Computed values

| crystal | symmetry | system | theory | remark | result | lab value |
|---|---|---|---|---|---|---|
| hexagonal Zr2CuAs2 | No. 194 | - | PET-OMat-S (machine-learned potential) | - | C44 71.88 GPa; Poisson's ratio (Hill) 0.313; polycrystalline longitudinal sound velocity 5.106 km s⁻¹; polycrystalline transverse sound velocity 2.663 km s⁻¹; Debye temperature derived from elastic moduli 337.1 K | - |
| monoclinic CaLa2IrO6 | No. 11 | - | r2SCAN meta-GGA | - | ρ 6.87 g/cm^3; energy above the lowest-energy combination of other phases 40 meV per atom; cohesive energy of the solid 6.18 eV per atom; DOS(E_F) 0.12 per eV per atom | - |
| MgGeP2 | I-42d | temperature: 300, bands: hse06, carriers: holes, doping: 19 | phonons at Γ and the response to a field (r²SCAN) | - | static permittivity entered in the AMSET transport calculation 10.6; effective polar phonon energy 49 meV | - |
| rhombohedral Li2Ca(CO3)2 | No. 148 | - | r²SCAN+rVV10 | - | formation energy relative to the convex hull 40 meV per atom; cohesive energy of the solid 5.66 eV per atom; ρ 2.53 g/cm^3 | - |
| Bi2ScAlO6 | R3 | - | r2SCAN meta-GGA | - | G_VRH 58.22 GPa; aggregate Young's modulus Y (VRH) 149.7 GPa; max. Γ phonon freq. (computed cell) 712.5 1/cm; energy relative to the composition-weighted average of BiAlO3 and BiScO3 in their R3c forms 9.410 meV per atom; Poisson's ratio (Hill) 0.285; polycrystalline longitudinal sound velocity 4.977 km s⁻¹ | - |
| cubic MnCoRhAl | No. 216 | - | r2SCAN meta-GGA | - | Co–Al nearest-neighbor distance 2.56 angstrom; Mn–Co nearest-neighbor distance 2.56 angstrom; Mn–Rh nearest-neighbor distance 2.56 angstrom | - |
| tetragonal NdZnAsO | No. 129 | - | r2SCAN meta-GGA | - | average Bader charge of Nd 2.09 e; average Bader charge of Zn 0.52 e; average Bader charge of As -1.22 e; average Bader charge of O -1.39 e | - |
| BaMg4Al | Pmma | - | r2SCAN meta-GGA | - | imaginary part of the dielectric constant due to interband transitions at 3 eV 8.3; imaginary part of the dielectric constant due to interband transitions at 5 eV 1.9 | - |
| hexagonal ordered W0.25Mo0.75S2 | No. 194 | - | Boltzmann equation in r²SCAN+rVV10 | relaxed again to a volume 9% larger than its try's | ratio of coherence conductivity κ_c to total lattice thermal conductivity κ_L at 300 K (BTE with the r2SCAN functional) 0.60 %; κ_L anisotropy (max/min) at 300 K from the r²SCAN phonon BTE 27.86; vdW-corrected r2SCAN phonon thermal conductivity κ_ph in the direction of poorest heat conduction at 300 K 2.28 W/(m K); mean relative phonon linewidth at 300 K (dispersion-corrected r2SCAN) 0.2 %; average lattice thermal conductivity at 300 K from the Boltzmann transport equation with r2SCAN 43.15 W/(m K) | - |
| rhombohedral Sc3H2S2 | No. 166 | - | r2SCAN meta-GGA | - | volume per atom 14.1 A^3/atom | - |
| tetragonal Hg3BeTe4 | No. 121 | temp. 300 K | r²SCAN+rVV10 | - | median MFP of heat-carrying phonons 45 nm; thermal-conductivity-weighted median phonon group velocity 1.3 km s⁻¹; median lifetime of the phonons responsible for heat conduction 29 ps | - |
| MnCo3Pt2Ni2 | P-4m2 | at 4 GPa | PBEsol+DMFT | - | largest lasting magnetic moment of any d shell in the paramagnetic regime 3.425 Bohr magnetons; largest instantaneous d-electron local moment 3.623 Bohr magnetons | - |
| triclinic Mg10FeO11 | No. 2 | - | r²SCAN+U | - | T_CW -1.2 K | - |
| trigonal Sr3Al2MoO9 | No. 164 | temp. 300 K | r2SCAN meta-GGA | - | size of cubic forces relative to harmonic forces in per cent for classical thermal motion 12; % of heat-carrying phonon scattering from 4ph processes 7; 100 × κ_C/(κ_P + κ_C) 10 | - |
| stannite Cu2ZnGeTe4 | - | - | r²SCAN+rVV10 | - | imaginary part of the dielectric constant due to interband transitions at 0.5 eV 3.9; imaginary part of the dielectric constant due to interband transitions at 0.75 eV 6.4; imaginary part of the dielectric constant due to interband transitions at 1 eV 11; imaginary part of the dielectric constant due to interband transitions at 1.25 eV 9.2; imaginary part of the dielectric constant due to interband transitions at 1.5 eV 6.8; imaginary part of the dielectric constant due to interband transitions at 2 eV 4.1 | - |
| (10-10) hexagonal GdPtP surface | No. 187 | P-terminated, with Gd beneath | r2SCAN meta-GGA | - | workfunction 4.88 eV | - |
| monoclinic Ca2CdTeO6 | No. 14 | - | a hybrid's calculation of manganese's light (HSE06 ΔSCF on r²SCAN+U's structure, scaled to measurement) | - | Mn²⁺ emission energy 2.072 eV | - |
| MgZnNiTi3O9 | P3 | - | r²SCAN+U and HSE06 | - | longitudinal piezoelectric e constant maximised over direction 0.20 C/m2; highest longitudinal piezoelectric charge constant d 1.2 pC/N; max. shear d coefficient 2.1 pC/N; magnitude of d_h 0.3 pC/N; max. longitudinal piezo voltage constant g 6.5 mV m/N; largest squared electromechanical coupling coefficient for thickness vibration 0.1 % | - |
| monoclinic NaV4O8 | No. 8 | - | r²SCAN+U | - | volume per atom 11.1 A^3/atom | - |
| monoclinic SrLa2F8 | No. 8 | - | r2SCAN meta-GGA | - | clamped-ion dielectric permittivity ε(∞) 2.45; ε_ionic 7.67; optical refractive index 1.56; optical anisotropy Δn 0.054; reflectivity below the band gap 0.048; optical polarizability 13.2 Å³ per formula unit | - |
| orthorhombic NaMg2IO6 | No. 58 | - | r2SCAN meta-GGA | - | electron effective mass along a 0.50 m₀; m_e*[001] 0.52 m₀; electron effective mass along [010] 0.68 m₀ | - |
| trigonal Y3SbP2 | No. 164 | - | r2SCAN meta-GGA | - | V_zz at the Sb nucleus -1.96 ×10²¹ V/m²; quadrupole asymmetry parameter for antimony 0.00; abs(C_Q) for Sb 25.8 MHz; highest nuclear quadrupole resonance frequency of antimony 7.74 MHz; V_zz at the P nucleus -0.41 ×10²¹ V/m²; quadrupole asymmetry parameter for phosphorus 0.00 | - |
| tetragonal spinel Zn2GeO4 | - | - | r2SCAN meta-GGA | - | clamped-ion dielectric permittivity ε(∞) 3.93; ε_ionic 7.11; optical refractive index 1.98; optical anisotropy Δn 0.002; reflectivity below the band gap 0.109; optical polarizability 8.58 Å³ per formula unit | Zn2GeO4 (hexagonal, R-3): refractive index 1.802 (at 589 nm, along c) |
| bodieite (Bi2(SO4)(TeO3)2) | - | free holes | r²SCAN + SOC | The holes are so heavy that they may hop rather than move in bands, which the calculation assumes | thermopower S with 1e+18 carriers/cm³ at 300 K 696 μV/K; thermopower S with 1e+19 carriers/cm³ at 300 K 498 μV/K; thermopower S with 1e+20 carriers/cm³ at 300 K 307 μV/K; thermopower S with 1e+21 carriers/cm³ at 300 K 146 μV/K | - |